Simulation summary

Formula; Space group; Case; measured; Theory; Volume per atom [A^3/atom]
WNb3; P4/mmm; -; -; r2SCAN meta-GGA; 17.4
CoF4; C2/c; -; -; r2SCAN+U; 11.5
K3Co5S9; Cm; -; -; r2SCAN meta-GGA; 18.5
BaYCuSe3; Cmcm; -; -; r2SCAN meta-GGA; 25.9
YOs2B2; Fddd; -; -; r2SCAN meta-GGA; 14.6
ordered Sn0.5GeSi1.5N4; Pm; -; -; PBE+D3(BJ); 12.0
Ba4Sb3; I-43d; -; -; r2SCAN+rVV10; 40.7
YNiTe4; P4/nmm; -; -; r2SCAN+rVV10; 28.3
BaSnAs2; I-42d; no spin; -; DFT (PBE); 32.5
rock-salt ZrN; Fm-3m; -; volume = 11.99 Å³/atom (diffraction); DFT-LDA; 11.6
LiNiF4; P-42_1m; -; -; HSE06 hybrid DFT; 10.5
SrNiPt2Al2; Cmmm; -; -; DFT (PBE); 17.7